Task: estimate the r2SCAN result for Rh5Ca6O15 in R32.
Answer: electron density-of-states effective mass 9.0 mₑ, effective density of states at the conduction band edge at 300 K 6.8e+20 cm⁻³, separation between the lowest conduction band and the next one of the same spin 0.00 eV, effective hole mass 6.1 mₑ, hole density-of-states effective mass 5.2 mₑ and hole effective density of states (Nv) at 300 K 2.9e+20 cm⁻³

Task: estimate the r2SCAN result for Ag2BeGeO4 in I-4 (remark: signs depend on the cell's orientation).
Answer: nonlinear optical coefficient d14 -13.5 pm/V and nonlinear optical coefficient d31 3.17 pm/V

Task: estimate the r2SCAN result for Cu3Sr2(010) in Cmcm (terminated by Sr over Cu).
Answer: azimuthally averaged tensile surface stress 0.6 N/m

Q: What does r2SCAN+U give for Sr2CaNpO6 in P21/c?
A: The convex hull distance ΔE_hull is 0.0 meV atom⁻¹ and the density is 6.04 g/cm^3.

Task: estimate the r2SCAN result for CaPt2Zn in R-3m.
Answer: orbital-resolved DOS at EF for Ca 3d (eV⁻¹ per Ca atom) 0.25, orbital-resolved DOS at EF for Pt 5d (eV⁻¹ per Pt atom) 0.21 and orbital-resolved DOS at EF for Zn 3d (eV⁻¹ per Zn atom) 0.011

Q: What does r2SCAN+rVV10 shifted to the HSE06 gap give for AsN2H6 in P-1?
A: The high-frequency dielectric constant is 12.5, the refractive index n (λ = 589 nm) is 1.69, the long-wavelength birefringence is 3.808, the birefringence value (Δn) at λ = 589 nm is 1.349 and the threshold energy for direct absorption of 1 per micrometer is 0.61 eV.

In experiments on AgGaO2 (β, cristobalite structure, Pna21), the band gap is 2.18 eV.
Q: What does HSE06+D3 give for 3R-silver gallium oxide?
A: The calculated Eg^dir is 3.59 eV.

Q: What does r2SCAN+U+rVV10 give for NpCuKCl6 in P-31c?
A: The net spin moment is 0.33 μ_B/atom.

Q: What does HSE06 give for SnSiO4 in Pmmm?
A: The volume per atom is 10.0 Å^3/atom.

Q: What does optB86b-vdW give for Ba4LiSbTe3 in P3m1?
A: The E_f is -1.55 eV per atom.

Q: What does SevenNet-0 (machine-learned potential) give for Sn2V2Y in I4/mmm (lattice fixed to that of YV2Ge2) (remark: without LO-TO splitting)?
A: The highest phonon wavenumber at q = 0 (without LO–TO splitting) is 366 cm⁻¹.

Q: What does r2SCAN+rVV10 give for TlCs6Sb3 in P21/m?
A: The volume per atom is 45.5 Å^3/atom.

Q: What does r2SCAN give for WFe3Si2 in P4/mmm?
A: The logarithmic volume derivative of the magnetic moment is 7.85 and the hydrostatic bulk modulus is 222 GPa.

Q: What does r2SCAN give for Ca9O2F14 in P-3?
A: The distance between the nearest calcium and oxygen atoms is 2.15 angstrom and the distance between the nearest calcium and fluorine atoms is 2.30 angstrom.

In the lab, MnB2 (P6/mmm) shows a formation enthalpy of -63.3 kJ/mol (298 K, solution calorimetry).
Task: estimate the SevenNet-0 (machine-learned potential) result for manganese diboride (MnB2) in P6/mmm (remark: not the ground state).
Answer: E_f -0.35 eV per atom

Q: What does r2SCAN give for Ni3Th7 in P63mc (remark: metallic, and in good metals electrons carry most of the heat)?
A: The bulk-to-shear modulus ratio is 2.62, the speed of sound (longitudinal) is 3.12 km/s, the shear wave velocity is 1.57 km/s, the average speed of sound is 1.76 km/s, the θ_Debye is 177 K and the κL,min is 0.40 W/m-K.